First-principles data

At the r2SCAN+rVV10 level, CsIO3 in R3m shows a shear modulus of 18 GPa and a Young's modulus E of 44 GPa.
According to r2SCAN+rVV10, the (110) AsSe₂ surface in C2/m (top layer As, then AsSe) has an isotropic part of the surface stress tensor (positive for tension) of 0.2 N/m.
At the DFT-HSE06 level, Mo₁₇O₄₇ in P1 shows a theoretical bandgap of 0.00 eV.
At the r2SCAN+rVV10 level, Cu₂GeSb₂S₆ in Cm shows an average volume per atom of 23.8 Å^3/atom.
At the r2SCAN+rVV10 level, Sb3TeSe3 in I-43m shows an average volume per atom of 29.2 Å^3/atom.
At the DFT-HSE06 level, F on O's site in Pb2ZrTiO6 in R3m (site 9b at 0.17 0.83 0.29) (remark: further charges may be stable) shows a ZPL for capture of a valence-band hole (initial charge state 0) of 3.10 eV, a reorganisation energy λ for hole capture by a centre of charge 0 of 1.05 eV, an average phonon energy for hole capture in charge state 0 of 80 meV, a classical barrier ΔE_b for non-radiative hole capture in the 0 charge state of 0.99 eV, a peak photon energy emitted if hole capture by the 0 charge state is radiative of 2.04 eV and an emission bandwidth at 300 K for hole capture by a center of charge 0 of 0.71 eV.
According to DFT-r2SCAN, BaCaAu₂In in I-4m2 has a bulk modulus B_0 of 49 GPa.
According to DFT-r2SCAN, NbRh₅Zn₄ in P4/mmm has a shear modulus of 53.7 GPa, a Young's modulus E of 147 GPa, a Poisson ratio (ν) of 0.37, a calculated density of 10.4 g/cm³, an inverse volume compressibility of 186 GPa and a Ranganathan–Ostoja-Starzewski anisotropy index of 3.4.
According to DFT-r2SCAN, YNb(PO₄)₂(SO₄) in Cc has a first-neighbor distance r(S–O) of 1.45 Å, a first-neighbor distance r(P–O) of 1.48 Å, a first-neighbor distance r(Nb–O) of 1.90 Å and a first-neighbor distance r(Y–O) of 2.17 Å.
According to r2SCAN+U, Li2PuCl6 in P42/mnm has a theoretical bandgap of 1.48 eV.
At the DFT-HSE06 level, LaYS₃ in Cmcm shows a theoretical bandgap of 1.62 eV. As measured, LaYS3 (P21/m) has a band gap of 2.0 eV (at an unstated temperature).
According to DFT-r2SCAN, MgAg5Ga6 in C2/m has an imaginary part of the interband dielectric function at 0.5 eV of 125, an imaginary part of the interband dielectric function at 0.75 eV of 59, an imaginary part of the interband dielectric function at 1 eV of 44, an imaginary part of the interband dielectric function at 1.25 eV of 32, an imaginary part of the interband dielectric function at 1.5 eV of 22 and an imaginary part of the interband dielectric function at 2 eV of 17.
At the DFT-r2SCAN level, Zn₂SiO₄ in I-42d (at T = 300 K) shows a median mean free path (MFP) of heat-conducting phonons of 84 nm, a median group velocity v_g of the heat carriers of 2.9 km/s and a τ_median of heat-conducting phonons of 22 ps.
At the DFT-r2SCAN level, Ra₂SrTi₃O₉ in Cmm2 shows a formation energy of -3.33 eV/atom.
At the DFT-HSE06 level, Na₃I₂Br in I4/mmm shows a theoretical direct gap E_g^dir of 4.82 eV, a theoretical electronic band gap E_g with SOC included of 4.47 eV and a theoretical min. direct gap (incl. SOC) of 4.47 eV.
According to DFT-r2SCAN, Ca₂Ga₃Al₂ in C2/m has an imaginary part of the interband dielectric function at 0.5 eV of 52, an imaginary part of the interband dielectric function at 0.75 eV of 46, an imaginary part of the interband dielectric function at 1 eV of 35, an imaginary part of the interband dielectric function at 1.25 eV of 28, an imaginary part of the interband dielectric function at 1.5 eV of 24 and an imaginary part of the interband dielectric function at 2 eV of 27.
According to revPBE+D3, Tl₂CdSnSe₄ in I-42m has an a-axis length of 7.951 Å and a lattice parameter c of 6.866 Å. In the lab, Tl2CdSnSe4 (I-42m) shows a = 8.049, c = 6.857 Å (polycrystal, powder X-ray diffraction).
According to r2SCAN+U, Dy₂Co(SO₄)₂(TeO₃)₂ in P-1 has a c_V(298 K) of 0.399 kJ/(kg K).
According to DFT-PBEsol, MgY₂Al in Fm-3m has an electronic density of states near the Fermi level (within about 0.2 eV) of 0.584 states/eV per atom, an average band velocity magnitude at E_F of 3.428 10⁵ m/s, a ħω_p (directional average) of 2.861 eV and an orientation-averaged ρλ product of 22.28 10⁻¹⁶ Ω m².
According to DFT-r2SCAN, Sr₂NiH₆ in Cmce has a ΔE(VB1–VB2) of 0.00 eV.
At the SCAN level, the neutral H interstitial (Hᵢ) in RbKSe₅ in Cm (28 atoms/cell) shows a theoretical gap between the highest occupied and lowest unoccupied levels of 0.000 eV.
At the r2SCAN+rVV10 level, rhombohedral RbTbS₂ (10-14) on a cubic CdS (110) substrate shows an interfacial work of separation of 0.687 J/m², a shortest interatomic distance across the interface of 2.60 Å and an interface dipole Δ of -1.52 eV.
According to r2SCAN+U, HfMoO₄ in I4₁/amd has an energy separation between the spin-up and spin-down valence band maxima of 0.42 eV and a fully spin-polarised energy range at the bottom of the conduction band of 0.48 eV.
At the DFT-r2SCAN level, Cu3NbO4 in I-42m (remark: has imaginary modes) shows a frequency of the most unstable phonon mode of -78 cm-1.